CaNi₂Zn₁₀ [Fmmm] | DFT-r2SCAN | mean atomic volume: 14.6 Å³/atom
In₃GaBSb₅ [R3m] | PET-OMat-S (machine-learned potential) | mean atomic volume: 31.4 Å³/atom
Fe₂Sn₃ [P4̄c2] | DFT-r2SCAN | mean atomic volume: 19.0 Å³/atom
Ba₂Sr₂NiFeMo₂O₁₂ [R3̄m] | DFT-r2SCAN | mean atomic volume: 12.6 Å³/atom
Cs₃SCl [Pnma] | DFT-r2SCAN | mean atomic volume: 48.0 Å³/atom
TaNiGa [F4̄3m], biaxial ε∥ = -2%, (001) plane | optB88-vdW | mean atomic volume: 15.4 Å³/atom
scheelite-type TlReO₄ | DFT-r2SCAN | mean atomic volume: 18.2 Å³/atom [observed: TlReO4 (P21/c): volume 18.22 Å³/atom (diffraction)]
Sc₅Hf₃N₈ [R3̄m] | DFT-r2SCAN | mean atomic volume: 11.4 Å³/atom
O3-NaCoO₂ [R3̄m] | DFT (LDA) | mean atomic volume: 8.9 Å³/atom
Sc₄InY₂N₇ [R3̄m], P = 4.5 GPa | DFT-r2SCAN | mean atomic volume: 12.3 Å³/atom
CaMg₃₀AlO₃₂ [P4/mmm] | DFT-r2SCAN | mean atomic volume: 9.5 Å³/atom
Hf6InN [R-3] | DFT-r2SCAN | mean atomic volume: 19.6 Å³/atom